First-principles data

* Ge3SiO8 (space group P3_2, no. 145): Boltzmann equation in r2SCAN off-diagonal fraction κOD/κL at 300 K (BTE, r2SCAN) 10.20 %, κL,max/κL,min at 300 K (r2SCAN, BTE) 2.27, minimum over directions of the r2SCAN lattice thermal conductivity (LTC) at 300 K 3.40 W m⁻¹ K⁻¹, mean relative spectral width of the phonon modes at 300 K from Boltzmann transport theory at the r²SCAN level 1.60 %, BTE-calculated mean phonon thermal conductivity κph at 300 K using the r²SCAN functional 4.80 W m⁻¹ K⁻¹
* Ge2SiAs3 (space group C2/m): Boltzmann equation in r2SCAN+D4 off-diagonal fraction κOD/κL at 300 K (BTE, r2SCAN) 0.00 %, BTE-calculated mean phonon thermal conductivity κph at 300 K using the r²SCAN functional 18.03 W m⁻¹ K⁻¹, mode-averaged phonon linewidth normalized by frequency at 300 K in r2SCAN with van der Waals corrections 0.4 %, minimum over directions of the lattice thermal conductivity κl at 300 K from r2SCAN Boltzmann transport 2.04 W m⁻¹ K⁻¹, κL,max/κL,min (r2SCAN+vdW, 300 K) 18.5
* GeAsSe (space group Pnna, no. 52): Boltzmann equation in r2SCAN+rVV10 off-diagonal fraction κOD/κL at 300 K (BTE, r2SCAN) 3.00 %, κL,max/κL,min at 300 K (r2SCAN, BTE) 6.61, minimum over directions of the lattice thermal conductivity κl at 300 K from r2SCAN Boltzmann transport 0.79 W m⁻¹ K⁻¹, mean relative spectral width of the phonon modes at 300 K from Boltzmann transport theory at the r²SCAN level 0.80 %, BTE-calculated mean phonon thermal conductivity κph at 300 K using the r²SCAN functional 3.60 W m⁻¹ K⁻¹
* cubic zinc selenide: Boltzmann equation in r2SCAN off-diagonal fraction κOD/κL at 300 K (BTE, r2SCAN) 1.00 %, κL,max/κL,min at 300 K (r2SCAN, BTE) 1.00, minimum over directions of the lattice thermal conductivity κl at 300 K from r2SCAN Boltzmann transport 19.69 W m⁻¹ K⁻¹, mean relative spectral width of the phonon modes at 300 K from Boltzmann transport theory at the r²SCAN level 1.00 %, r2SCAN direction-averaged lattice thermal conductivity κL at 300 K 19.7 W m⁻¹ K⁻¹ [expt.: thermal conductivity = 18 W/(m K) (cubic, single crystal)]
* Ag4Mo5O17 (space group P-1, no. 2): Boltzmann equation in r2SCAN off-diagonal fraction κOD/κL at 300 K (BTE, r2SCAN) 72.72 %, mean phonon Γ/ω (r2SCAN, 300 K) 7.9 %
* wurtzite MgTe (space group P63mc): Boltzmann equation in r2SCAN+rVV10 off-diagonal fraction κOD/κL at 300 K (BTE, r2SCAN) 0.00 %, κL,max/κL,min at 300 K (r2SCAN, BTE) 1.20, minimum over directions of the lattice thermal conductivity κl at 300 K from r2SCAN Boltzmann transport 12.61 W m⁻¹ K⁻¹, mean relative spectral width of the phonon modes at 300 K from Boltzmann transport theory at the r²SCAN level 0.90 %, average lattice thermal conductivity at 300 K (r2SCAN+rVV10) 13.4 W m⁻¹ K⁻¹
* CaGe4O9 (space group C2): Boltzmann equation in r2SCAN off-diagonal fraction κOD/κL at 300 K (BTE, r2SCAN) 8.66 %, κL,max/κL,min at 300 K (r2SCAN, BTE) 2.45, minimum over directions of the lattice thermal conductivity κl at 300 K from r2SCAN Boltzmann transport 3.14 W m⁻¹ K⁻¹, mean relative spectral width of the phonon modes at 300 K from Boltzmann transport theory at the r²SCAN level 1.92 %, BTE-calculated mean phonon thermal conductivity κph at 300 K using the r²SCAN functional 4.74 W m⁻¹ K⁻¹, mean phonon thermal conductivity κph at 300 K and 20 nm grain size calculated with the r2SCAN functional 2.46 W m⁻¹ K⁻¹
* Ho2Be2SiO7 (space group P-421m): Boltzmann equation in r2SCAN off-diagonal fraction κOD/κL at 300 K (BTE, r2SCAN) 7.35 %, ratio of the largest to the smallest principal lattice thermal conductivity at 300 K calculated with r2SCAN 1.3, minimum over directions of the r2SCAN lattice thermal conductivity (LTC) at 300 K 6.81 W m⁻¹ K⁻¹, mean phonon Γ/ω (r2SCAN, 300 K) 1.7 %, BTE-calculated mean phonon thermal conductivity κph at 300 K using the r²SCAN functional 7.48 W m⁻¹ K⁻¹
* LuBiO3 (space group R3c, no. 161): Boltzmann equation in r2SCAN off-diagonal fraction κOD/κL at 300 K (BTE, r2SCAN) 10.66 %, ratio of the largest to the smallest principal lattice thermal conductivity at 300 K calculated with r2SCAN 1.01, minimum over directions of the r2SCAN lattice thermal conductivity (LTC) at 300 K 3.46 W m⁻¹ K⁻¹, mean phonon Γ/ω (r2SCAN, 300 K) 4.1 %, BTE-calculated mean phonon thermal conductivity κph at 300 K using the r²SCAN functional 3.47 W m⁻¹ K⁻¹
* Cd3BeS4 (space group I-42m, no. 121): Boltzmann equation in r2SCAN off-diagonal fraction κOD/κL at 300 K (BTE, r2SCAN) 1.41 %, ratio of the largest to the smallest principal lattice thermal conductivity at 300 K calculated with r2SCAN 1.14, minimum over directions of the r2SCAN lattice thermal conductivity (LTC) at 300 K 5.90 W m⁻¹ K⁻¹, mean phonon Γ/ω (r2SCAN, 300 K) 1.3 %, BTE-calculated mean phonon thermal conductivity κph at 300 K using the r²SCAN functional 6.44 W m⁻¹ K⁻¹
* YAlO3 (space group Pnma): Boltzmann equation in r2SCAN+rVV10 off-diagonal fraction κOD/κL at 300 K (BTE, r2SCAN) 5.06 %, κL,max/κL,min at 300 K (r2SCAN, BTE) 1.25, minimum over directions of the lattice thermal conductivity κl at 300 K from r2SCAN Boltzmann transport 10.37 W m⁻¹ K⁻¹, mean relative spectral width of the phonon modes at 300 K from Boltzmann transport theory at the r²SCAN level 1.46 %, average lattice thermal conductivity at 300 K (r2SCAN+rVV10) 12.0 W m⁻¹ K⁻¹ [expt.: thermal conductivity = 11 W/(m K) (orthorhombic, single crystal, 300 K, undoped)]
* kesterite Ag2ZnSnTe4: Boltzmann equation in r2SCAN+rVV10 off-diagonal fraction κOD/κL at 300 K (BTE, r2SCAN) 5.88 %, κL,max/κL,min at 300 K (r2SCAN, BTE) 1.04, minimum over directions of the lattice thermal conductivity κl at 300 K from r2SCAN Boltzmann transport 1.41 W m⁻¹ K⁻¹, mode-averaged phonon linewidth normalized by frequency at 300 K in r2SCAN with van der Waals corrections 4.3 %, BTE-calculated mean phonon thermal conductivity κph at 300 K using the r²SCAN functional 1.46 W m⁻¹ K⁻¹
* GdFeO3-type barium zirconium sulfide: Boltzmann equation in r2SCAN+rVV10 off-diagonal fraction κOD/κL at 300 K (BTE, r2SCAN) 22.00 %, κL,max/κL,min at 300 K (r2SCAN, BTE) 1.15, minimum over directions of the lattice thermal conductivity κl at 300 K from r2SCAN Boltzmann transport 1.84 W m⁻¹ K⁻¹, mean relative spectral width of the phonon modes at 300 K from Boltzmann transport theory at the r²SCAN level 4.40 %, BTE-calculated mean phonon thermal conductivity κph at 300 K using the r²SCAN functional 1.97 W m⁻¹ K⁻¹ [expt.: thermal conductivity = 1.55 W/(m K) (295 K, time-domain thermoreflectance)]
* Zn2TeS (space group Cm): Boltzmann equation in r2SCAN off-diagonal fraction κOD/κL at 300 K (BTE, r2SCAN) 0.82 %, κL,max/κL,min at 300 K (r2SCAN, BTE) 1.27, minimum over directions of the lattice thermal conductivity κl at 300 K from r2SCAN Boltzmann transport 9.64 W m⁻¹ K⁻¹, mean relative spectral width of the phonon modes at 300 K from Boltzmann transport theory at the r²SCAN level 1.67 %, BTE-calculated mean phonon thermal conductivity κph at 300 K using the r²SCAN functional 10.90 W m⁻¹ K⁻¹
* Pt2SiS6 (space group Pnnm, no. 58): Boltzmann equation in r2SCAN+rVV10 off-diagonal fraction κOD/κL at 300 K (BTE, r2SCAN) 5.48 %, mean relative spectral width of the phonon modes at 300 K from Boltzmann transport theory at the r²SCAN level 2.84 %
* barium zinc tantalate (Ba3ZnTa2O9) (space group P-3m1, no. 164): Boltzmann equation in r2SCAN off-diagonal fraction κOD/κL at 300 K (BTE, r2SCAN) 10.00 %, κL,max/κL,min at 300 K (r2SCAN, BTE) 1.21, minimum over directions of the lattice thermal conductivity κl at 300 K from r2SCAN Boltzmann transport 4.17 W m⁻¹ K⁻¹, mean relative spectral width of the phonon modes at 300 K from Boltzmann transport theory at the r²SCAN level 1.90 %, r2SCAN direction-averaged lattice thermal conductivity κL at 300 K 4.74 W m⁻¹ K⁻¹ [expt.: thermal conductivity = 3.9 W/(m K) (complex perovskite, ceramic)]